* potassium vanadium trifluoride [I4/mcm]: HSE06 mean altermagnetic spin-splitting energy calculated with the HSE06 hybrid functional 0.000 eV
* NaTlO2 [R-3m], (0001) biaxial strain, ε = -3%: PET-MAD-S 1.6 (machine-learned potential) atomic volume 12.9 A^3/atom
* perovskite copper(II) selenite [Pnma]: r2SCAN largest atom-resolved magnetic moment 0.66 Bohr magnetons, spontaneous magnetization 0.20 T [measured: saturation moment per atom 0.16 μB (powder, SQUID magnetometry in 1 T); CuSeO3 (monoclinic, P21/c): ordered moment 0.46 μB (for Cu, 1.5 K, neutron diffraction)]
* zincblende aluminium arsenide [F-43m], +0.8% [001] uniaxial strain: PET-OMAD-S (machine-learned potential) (remark: without LO-TO splitting) ω_max(Γ) 350 1/cm [measured: unstrained AlAs (zinc blende, F-43m): highest zone-centre phonon 363 cm⁻¹ (Raman)]
* ordered GaSb0.75P0.25 [P-43m]: PBEsol empirical Vickers hardness estimate 5.153 GPa, speed of sound (longitudinal, polycrystalline) 4.392 km/s, vt (polycrystal) 2.527 km/s, θD^el 281.2 K
* RbLi3SiO4 [P2]: r2SCAN atomic volume 14.8 A^3/atom
* Sr8Fe2O7N2 [C2/m]: r2SCAN density ρ 5.17 g/cm^3, E_coh 5.06 eV/atom
* TiV4Al2C3 [R-3m]: r2SCAN total magnetic moment per atom 0.00 μ_B/atom